Computed values

HSE06+D3 predicts that tetragonal mercurous fluoride (space group I4/mmm, no. 139) (at 0.5 gigapascals) (remark: doubtful: two programs disagree under rev-vdW-DF2) has a lattice parameter c of 10.96 Å, an avg. NN distance r_NN of 2.147 Å, a shortest center-to-vertex distance in the F coordination polyhedron of 2.147 Å and a longest F–neighbour distance in the first coordination sphere of 2.147 Å. Experiment gives HgF (I4/mmm) at ambient pressure a = 3.673, c = 10.884 Å.
HSE06 predicts that trigonal barium zincate (space group P3_121, no. 152) ((10-10)-plane biaxial strain: -0.8%) has a lattice parameter c of 6.677 Å, a volumetric mass density of 5.817 g/cm³, an avg. NN distance r_NN of 2.108 Å, a shortest center-to-vertex distance in the Zn coordination polyhedron of 1.929 Å, a longest Zn–neighbour distance in the first coordination sphere of 2.031 Å and a perpendicular strain ε_⊥ along the (10-10) normal of 0.833 %. When unstrained BaZnO2 (P3121) is measured, a = 5.886, c = 6.734 Å (diffraction).